{"compound": "La2O2Te", "space_group": "I4/mmm, #139", "method": "DFT-HSE06", "theoretical smallest direct gap [eV]": 3.06, "mass density [g cm⁻³]": 6.52}
{"compound": "InGaN2", "space_group": "P3m1", "method": "DFT-HSE06", "theoretical smallest direct gap [eV]": 1.45, "mass density [g cm⁻³]": 6.59, "E_compound − E_competing phases [meV atom⁻¹]": 119, "experiment": "In0.5Ga0.5N (alloy, wurtzite, P63mc): band gap = 1.75 eV (film, 295 K, optical absorption)"}
{"compound": "CuPN2", "space_group": "R-3m, #166", "method": "r2SCANh", "theoretical smallest direct gap [eV]": 1.82, "mass density [g cm⁻³]": 5.73, "E_compound − E_competing phases [meV atom⁻¹]": 175}
{"compound": "GaN4O4F7", "space_group": "P1, #1", "method": "DFT-HSE06", "theoretical smallest direct gap [eV]": 4.90}
{"compound": "Zn2AlPN4", "space_group": "I-42m, #121", "method": "r2SCANh", "theoretical smallest direct gap [eV]": 4.13, "mass density [g cm⁻³]": 4.94, "E_compound − E_competing phases [meV atom⁻¹]": 34}
{"compound": "CsWO2F3", "space_group": "Ima2, #46", "method": "DFT-HSE06", "theoretical smallest direct gap [eV]": 5.96}
{"compound": "CsAuC2", "space_group": "P4/mmm", "method": "DFT-HSE06", "theoretical smallest direct gap [eV]": 2.88, "mass density [g cm⁻³]": 4.81, "E_compound − E_competing phases [meV atom⁻¹]": 313}
{"compound": "LiTlZn2S4", "space_group": "I-4", "method": "DFT-HSE06", "theoretical smallest direct gap [eV]": 2.19}